Calculated properties

According to PET-OMAD-S (machine-learned potential), Ru2PtNi (space group Pmmm) has a lowest zone-centre optic mode frequency (negative when imaginary) of 143.0 1/cm, an orientation-averaged linear thermal expansion coefficient α_L(300 K) of 8.249 10⁻⁶/K, a mode-averaged Grüneisen parameter at T = 300 K of 2.369, a C_p at 300 K of 95.80 J/(mol K) and a third-law entropy at 298.15 K of 126.44 J/(mol K).

At the PET-OMAD-S (machine-learned potential) level, WP2 (space group C2/m) shows a lowest zone-centre optic mode frequency (negative when imaginary) of 137.4 1/cm, an orientation-averaged linear thermal expansion coefficient α_L(300 K) of 4.707 10⁻⁶/K, a mode-averaged Grüneisen parameter at T = 300 K of 1.054, a C_p at 300 K of 64.62 J/(mol K) and a third-law entropy at 298.15 K of 68.49 J/(mol K).

At the PET-OMAD-S (machine-learned potential) level, MgAgIn (space group F-43m) shows a lowest zone-centre optic mode frequency (negative when imaginary) of 131.2 1/cm, an orientation-averaged linear thermal expansion coefficient α_L(300 K) of 18.52 10⁻⁶/K, a mode-averaged Grüneisen parameter at T = 300 K of 1.737, a C_p at 300 K of 74.28 J/(mol K) and a third-law entropy at 298.15 K of 122.40 J/(mol K).

According to DFT-PBEsol, VRh3 (space group Pm-3m) has a lowest zone-centre optic mode frequency (negative when imaginary) of 135.4 1/cm, an orientation-averaged linear thermal expansion coefficient α_L(300 K) of 8.202 10⁻⁶/K, a mode-averaged Grüneisen parameter at T = 300 K of 2.377, a C_p at 300 K of 96.64 J/(mol K) and a third-law entropy at 298.15 K of 119.40 J/(mol K).

According to PET-OMAD-S (machine-learned potential), HgSiN₂ (space group I-42d) has a lowest zone-centre optic mode frequency (negative when imaginary) of 47.33 1/cm, an orientation-averaged linear thermal expansion coefficient α_L(300 K) of 4.379 10⁻⁶/K, a mode-averaged Grüneisen parameter at T = 300 K of 0.985, a C_p at 300 K of 69.92 J/(mol K) and a third-law entropy at 298.15 K of 84.52 J/(mol K).

At the DFT-PBEsol level, CuHf₃N₄ (space group Pm-3m) shows a lowest zone-centre optic mode frequency (negative when imaginary) of 88.68 1/cm, an orientation-averaged linear thermal expansion coefficient α_L(300 K) of 7.462 10⁻⁶/K, a mode-averaged Grüneisen parameter at T = 300 K of 2.017, a C_p at 300 K of 163.84 J/(mol K) and a third-law entropy at 298.15 K of 187.84 J/(mol K).

At the DFT (r2SCAN) level, Ba2AgP (space group R-3m) shows a lowest zone-centre optic mode frequency (negative when imaginary) of 55.56 1/cm, an orientation-averaged linear thermal expansion coefficient α_L(300 K) of 15.55 10⁻⁶/K, a mode-averaged Grüneisen parameter at T = 300 K of 1.024, a C_p at 300 K of 98.80 J/(mol K) and a third-law entropy at 298.15 K of 195.60 J/(mol K).

At the DFT-PBEsol level, hcp palladium (Pd) shows a lowest zone-centre optic mode frequency (negative when imaginary) of 71.31 1/cm, an orientation-averaged linear thermal expansion coefficient α_L(300 K) of 10.75 10⁻⁶/K, a mode-averaged Grüneisen parameter at T = 300 K of 2.268, a C_p at 300 K of 25.83 J/(mol K) and a third-law entropy at 298.15 K of 37.45 J/(mol K). In the lab, Pd (Fm-3m) shows a linear thermal expansion coefficient of 11.8 10⁻⁶/K (298 K, CRC Handbook value), a Grüneisen parameter of 2.18 (at normal volume (V/V0 = 1)) and a standard entropy of 8.9 cal/(mol K) (298 K). In the lab, Pd (fcc, Fm-3m) shows a heat capacity of 25.8 J/(mol K) (273 K).

According to PET-OMAD-S (machine-learned potential), Ca₂MgPAs (space group Cmc2₁) has a lowest zone-centre optic mode frequency (negative when imaginary) of 95.22 1/cm, an orientation-averaged linear thermal expansion coefficient α_L(300 K) of 12.74 10⁻⁶/K, a mode-averaged Grüneisen parameter at T = 300 K of 1.099, a C_p at 300 K of 117.00 J/(mol K) and a third-law entropy at 298.15 K of 153.00 J/(mol K).

According to DFT (r2SCAN), NiGaSn (space group F-43m) has a lowest zone-centre optic mode frequency (negative when imaginary) of 148.4 1/cm, an orientation-averaged linear thermal expansion coefficient α_L(300 K) of 14.13 10⁻⁶/K, a mode-averaged Grüneisen parameter at T = 300 K of 1.948, a C_p at 300 K of 73.86 J/(mol K) and a third-law entropy at 298.15 K of 106.95 J/(mol K).

According to DFT (r2SCAN), ScInTe₂ (space group R-3m) has a lowest zone-centre optic mode frequency (negative when imaginary) of 48.44 1/cm, an orientation-averaged linear thermal expansion coefficient α_L(300 K) of 24.06 10⁻⁶/K, an α_⊥c(300 K) of 14.11 10⁻⁶/K, a linear thermal expansion coefficient parallel to the c axis at 300 K of 43.97 10⁻⁶/K, a mode-averaged Grüneisen parameter at T = 300 K of 1.877 and a C_p at 300 K of 101.52 J/(mol K).

According to DFT-PBEsol, Ga₃As₂Sb (space group P3m1) has a lowest zone-centre optic mode frequency (negative when imaginary) of 41.74 1/cm, an orientation-averaged linear thermal expansion coefficient α_L(300 K) of 6.359 10⁻⁶/K, an α_⊥c(300 K) of 6.450 10⁻⁶/K, a linear thermal expansion coefficient parallel to the c axis at 300 K of 6.175 10⁻⁶/K, a mode-averaged Grüneisen parameter at T = 300 K of 0.738 and a C_p at 300 K of 141.54 J/(mol K).

At the PET-OMAD-S (machine-learned potential) level, MgCd₂Se₃ (space group P-3m1) shows a lowest zone-centre optic mode frequency (negative when imaginary) of 52.38 1/cm, an orientation-averaged linear thermal expansion coefficient α_L(300 K) of 21.32 10⁻⁶/K, an α_⊥c(300 K) of 18.18 10⁻⁶/K, a linear thermal expansion coefficient parallel to the c axis at 300 K of 27.57 10⁻⁶/K, a mode-averaged Grüneisen parameter at T = 300 K of 2.308 and a C_p at 300 K of 151.62 J/(mol K).

At the DFT (r2SCAN) level, Sc₂IrGa (space group Fm-3m) shows a lowest zone-centre optic mode frequency (negative when imaginary) of 82.71 1/cm, an orientation-averaged linear thermal expansion coefficient α_L(300 K) of 11.90 10⁻⁶/K, a mode-averaged Grüneisen parameter at T = 300 K of 2.055, a C_p at 300 K of 97.12 J/(mol K) and a third-law entropy at 298.15 K of 146.60 J/(mol K).

According to DFT (r2SCAN), BaAg₂Se₂ (space group I4/mmm) has a lowest zone-centre optic mode frequency (negative when imaginary) of 47.62 1/cm, an orientation-averaged linear thermal expansion coefficient α_L(300 K) of 24.32 10⁻⁶/K, an α_⊥c(300 K) of 29.85 10⁻⁶/K, a linear thermal expansion coefficient parallel to the c axis at 300 K of 13.25 10⁻⁶/K, a mode-averaged Grüneisen parameter at T = 300 K of 2.371 and a C_p at 300 K of 128.85 J/(mol K).

At the DFT-PBEsol level, PtBiS (space group P213) shows a lowest zone-centre optic mode frequency (negative when imaginary) of 51.65 1/cm, an orientation-averaged linear thermal expansion coefficient α_L(300 K) of 8.109 10⁻⁶/K, a mode-averaged Grüneisen parameter at T = 300 K of 1.423, a C_p at 300 K of 72.93 J/(mol K) and a third-law entropy at 298.15 K of 117.54 J/(mol K).

According to DFT-PBEsol, Ca2AgSi (space group Fm-3m) has a lowest zone-centre optic mode frequency (negative when imaginary) of 80.87 1/cm, an orientation-averaged linear thermal expansion coefficient α_L(300 K) of 16.42 10⁻⁶/K, a mode-averaged Grüneisen parameter at T = 300 K of 1.420, a C_p at 300 K of 98.28 J/(mol K) and a third-law entropy at 298.15 K of 156.00 J/(mol K).

At the DFT-PBEsol level, LuPtSi (space group Pnma) shows a lowest zone-centre optic mode frequency (negative when imaginary) of 82.48 1/cm, an orientation-averaged linear thermal expansion coefficient α_L(300 K) of 8.922 10⁻⁶/K, a mode-averaged Grüneisen parameter at T = 300 K of 1.825, a C_p at 300 K of 71.73 J/(mol K) and a third-law entropy at 298.15 K of 107.31 J/(mol K).

At the DFT-PBEsol level, LaCu (space group Pnma) shows a lowest zone-centre optic mode frequency (negative when imaginary) of 42.75 1/cm, an orientation-averaged linear thermal expansion coefficient α_L(300 K) of 13.96 10⁻⁶/K, a mode-averaged Grüneisen parameter at T = 300 K of 1.293, a C_p at 300 K of 50.78 J/(mol K) and a third-law entropy at 298.15 K of 92.52 J/(mol K).

According to DFT-PBEsol, GeHf₃O₈ (space group P2/m) has a lowest zone-centre optic mode frequency (negative when imaginary) of 86.74 1/cm, a C_p at 300 K of 228.7 J/(mol K) and a third-law entropy at 298.15 K of 238.7 J/(mol K).

According to DFT (r2SCAN), sulvanite-type copper vanadium telluride (Cu3VTe4) (space group P-43m) has a lowest zone-centre optic mode frequency (negative when imaginary) of 67.95 1/cm, an orientation-averaged linear thermal expansion coefficient α_L(300 K) of 12.55 10⁻⁶/K, a mode-averaged Grüneisen parameter at T = 300 K of 0.821, a C_p at 300 K of 191.60 J/(mol K) and a third-law entropy at 298.15 K of 305.60 J/(mol K).

At the DFT-PBEsol level, Ba₃InO (space group Pm-3m) shows a lowest zone-centre optic mode frequency (negative when imaginary) of 35.65 1/cm, an orientation-averaged linear thermal expansion coefficient α_L(300 K) of 16.63 10⁻⁶/K, a mode-averaged Grüneisen parameter at T = 300 K of 1.401, a C_p at 300 K of 126.95 J/(mol K) and a third-law entropy at 298.15 K of 250.55 J/(mol K).

According to DFT (r2SCAN), Pt₅Al₃ (space group Cmmm) has a lowest zone-centre optic mode frequency (negative when imaginary) of 42.35 1/cm, an orientation-averaged linear thermal expansion coefficient α_L(300 K) of 10.59 10⁻⁶/K, a mode-averaged Grüneisen parameter at T = 300 K of 2.671, a C_p at 300 K of 192.88 J/(mol K) and a third-law entropy at 298.15 K of 282.80 J/(mol K).

At the PET-OMAD-S (machine-learned potential) level, TiNb₃ (space group P4/mmm) shows a lowest zone-centre optic mode frequency (negative when imaginary) of 109.6 1/cm, an orientation-averaged linear thermal expansion coefficient α_L(300 K) of 9.135 10⁻⁶/K, a mode-averaged Grüneisen parameter at T = 300 K of 1.565, a C_p at 300 K of 97.28 J/(mol K) and a third-law entropy at 298.15 K of 151.52 J/(mol K).

At the DFT-PBEsol level, TaNiCuAl (space group F-43m) shows a lowest zone-centre optic mode frequency (negative when imaginary) of 147.2 1/cm, an orientation-averaged linear thermal expansion coefficient α_L(300 K) of 9.709 10⁻⁶/K, a mode-averaged Grüneisen parameter at T = 300 K of 1.913, a C_p at 300 K of 95.96 J/(mol K) and a third-law entropy at 298.15 K of 135.68 J/(mol K).

At the DFT (r2SCAN) level, MgGa2GeN4 (space group I-42m) shows a lowest zone-centre optic mode frequency (negative when imaginary) of 210.9 1/cm, an orientation-averaged linear thermal expansion coefficient α_L(300 K) of 3.802 10⁻⁶/K, a mode-averaged Grüneisen parameter at T = 300 K of 0.806, a C_p at 300 K of 138.24 J/(mol K) and a third-law entropy at 298.15 K of 120.32 J/(mol K).

According to PET-OMAD-S (machine-learned potential), rhombohedral BaTiO3 (space group R3m) has a lowest zone-centre optic mode frequency (negative when imaginary) of 163.9 1/cm, an orientation-averaged linear thermal expansion coefficient α_L(300 K) of 8.074 10⁻⁶/K, an α_⊥c(300 K) of 9.664 10⁻⁶/K, a linear thermal expansion coefficient parallel to the c axis at 300 K of 4.896 10⁻⁶/K, a mode-averaged Grüneisen parameter at T = 300 K of 1.044 and a C_p at 300 K of 102.50 J/(mol K). Measurements on BaTiO3 (P4mm) find a linear thermal expansion coefficient of 9.6 10⁻⁶/K (unstrained bulk), a linear thermal expansion coefficient of 15.7 10⁻⁶/K (single crystal, in the basal plane, 277 to 293 K), a linear thermal expansion coefficient of 6.2 10⁻⁶/K (single crystal, along c, 277 to 293 K) and a heat capacity of 102.5 J/(mol K) (298 K). Measurements on BaTiO3 (tetragonal perovskite, P4mm) find a Grüneisen parameter of 1 (293 K).

According to DFT (r2SCAN), Hf₃WC₄ (space group Pm-3m) has a lowest zone-centre optic mode frequency (negative when imaginary) of 124.4 1/cm, an orientation-averaged linear thermal expansion coefficient α_L(300 K) of 6.821 10⁻⁶/K, a mode-averaged Grüneisen parameter at T = 300 K of 2.179, a C_p at 300 K of 153.76 J/(mol K) and a third-law entropy at 298.15 K of 168.48 J/(mol K).

According to DFT (r2SCAN), BeGeAs₂ (space group I-42d) has a lowest zone-centre optic mode frequency (negative when imaginary) of 106.2 1/cm, an orientation-averaged linear thermal expansion coefficient α_L(300 K) of 5.854 10⁻⁶/K, a mode-averaged Grüneisen parameter at T = 300 K of 0.761, a C_p at 300 K of 85.48 J/(mol K) and a third-law entropy at 298.15 K of 103.52 J/(mol K).

At the PET-OMAD-S (machine-learned potential) level, TiSiC₂ (space group P3m1) shows a lowest zone-centre optic mode frequency (negative when imaginary) of 193.2 1/cm, an orientation-averaged linear thermal expansion coefficient α_L(300 K) of 2.404 10⁻⁶/K, a mode-averaged Grüneisen parameter at T = 300 K of 0.552, a C_p at 300 K of 65.20 J/(mol K) and a third-law entropy at 298.15 K of 52.60 J/(mol K).

At the DFT (r2SCAN) level, MgB (space group R-3m) shows a lowest zone-centre optic mode frequency (negative when imaginary) of 205.0 1/cm, an orientation-averaged linear thermal expansion coefficient α_L(300 K) of 9.087 10⁻⁶/K, an α_⊥c(300 K) of 7.120 10⁻⁶/K, a linear thermal expansion coefficient parallel to the c axis at 300 K of 13.02 10⁻⁶/K, a mode-averaged Grüneisen parameter at T = 300 K of 1.082 and a C_p at 300 K of 35.80 J/(mol K).

According to DFT (r2SCAN), ScSn₂TaO₆ (space group Amm2) has a lowest zone-centre optic mode frequency (negative when imaginary) of 65.50 1/cm, an orientation-averaged linear thermal expansion coefficient α_L(300 K) of 5.023 10⁻⁶/K, a mode-averaged Grüneisen parameter at T = 300 K of 0.647, a C_p at 300 K of 202.1 J/(mol K) and a third-law entropy at 298.15 K of 236.8 J/(mol K).